DFT results

antifluorite Na2O by PET-OMAD-S (machine-learned potential) -> polycrystalline P-wave velocity 6.061 km/s, aggregate shear-wave velocity V_S 3.512 km/s, Debye temperature from elastic constants 479.4 K
AcNbO4 (I4_1/a), temperature: 600 by Boltzmann equation in PET-MAD (on a structure that the potential relaxed and DFT didn't) -> Tr(κ_L)/3 at 600 K (BTE, ML interatomic potential) 2.00 W/mK, phonon thermal conductivity in the direction of highest conductivity at 600 K from Boltzmann transport calculations with an ML potential 2.00 W/mK, lattice contribution to the thermal conductivity at 600 K, minimized over direction (Boltzmann equation, ML interatomic potential) 2.00 W/mK, max-to-min anisotropy ratio of the phonon thermal conductivity at 600 K from BTE calculations with a machine-learned force field 1.00, direction-averaged LTC in the isotopically pure limit at 600 K (MLP-based phonon BTE) 2.00 W/mK, mean frequency-normalised phonon linewidth at 600 K from MLIP-based Boltzmann transport 5.2 %
Ga7Si2P7 (Pmm2) by r2SCAN -> heat of formation -0.44 eV/atom
K2NaH3 (P-3m1) by HSE06 -> calculated band gap 4.48 eV
LaScZr (P-6m2) by r2SCAN -> V/N 27.8 A^3/atom
Li2TiO3 (Imm2) by r2SCAN -> shear modulus G 87.5 GPa, Young's modulus E 210 GPa
beta-Ag2Te (P21/c), temperature: 300, doping: 20 by r2SCAN with spin-orbit coupling -> electron m*_cond at n = 10²⁰ cm⁻³ and 300 K 0.30 mₑ, doping-optimized n-type power factor at room temperature for a 10 fs scattering time 4.5 μW/(cm K²), maximum n-type power factor along the best axis at room temperature (τ = 10 fs) 4.9 μW/(cm K²), transport effective mass of holes for p = 10²⁰ cm⁻³ at room temperature 0.46 mₑ, (S²σ)_max for hole doping (CRTA, τ = 10 fs, T = 300 K) 5.6 μW/(cm K²), p-type PF_max (best axis, 300 K, τ = 10 fs) 9.7 μW/(cm K²)
Ba2MgWSe6 (Fm-3m) by AM05 -> heat of formation -1.00 eV/atom
PbZn2SeTe2 (Imm2) by mBJ -> calculated lowest direct bandgap 2.028 eV
rhombohedral GdCr3(BO3)4 by r2SCAN+U -> volumetric mass density 4.66 g/cm^3, E_hull (compound itself excluded from the hull) 8 meV/atom
Ba in 10 nm of Al7Ga14In15N36 by HSE06 with charge correction, with the valence edge from PBE+U shifted to HSE06 -> defect level (VBM = 0) 1.144 eV
B1 MgS by PET-OMAD-S (machine-learned potential) -> V/N 17.4 A^3/atom; vs lab value: volume = 17.61 Å³/atom (diffraction)